{"compound": "zinc-blende mercuric selenide", "space_group": "F4̄3m", "observed": "bulk modulus 50 GPa", "method": "HSE06+D3", "bulk modulus K [GPa]": 58}
{"compound": "Hf₂TaFe₃", "space_group": "P4/mmm", "method": "r2SCAN", "bulk modulus K [GPa]": 176}
{"compound": "Ti₄Ir₂Co", "space_group": "R3̄m", "method": "PBEsol", "bulk modulus K [GPa]": 187}
{"compound": "Tb2S3", "space_group": "Pnma", "method": "r2SCAN", "bulk modulus K [GPa]": 86}
{"compound": "TaNbMo", "space_group": "I4mm", "observed": "TaNbMo (bcc, Im-3m): bulk modulus 174 GPa (polycrystal, as laser-clad deposit, some gas porosity)", "method": "r2SCAN", "bulk modulus K [GPa]": 213}
{"compound": "Ca3ZnO", "space_group": "Pm-3m", "method": "r2SCAN", "bulk modulus K [GPa]": 52}
{"compound": "Rb₄CuSi₂O₇", "space_group": "P1̄", "method": "r2SCAN", "bulk modulus K [GPa]": 38}
{"compound": "C₈H₉NS", "space_group": "P2₁/c", "method": "r²SCAN+rVV10", "bulk modulus K [GPa]": 13}
{"compound": "Cu2Al2SeSTe2", "space_group": "C2", "method": "PBEsol", "bulk modulus K [GPa]": 67}
{"compound": "Pb₂HgO₂Cl₂", "space_group": "C2/m", "method": "r²SCAN+rVV10", "bulk modulus K [GPa]": 41}
{"compound": "Ti₂ZrNi", "space_group": "P4/mmm", "method": "PBEsol", "bulk modulus K [GPa]": 130}
{"compound": "In2GaAlSb3P", "space_group": "Cm", "method": "PBEsol", "bulk modulus K [GPa]": 52}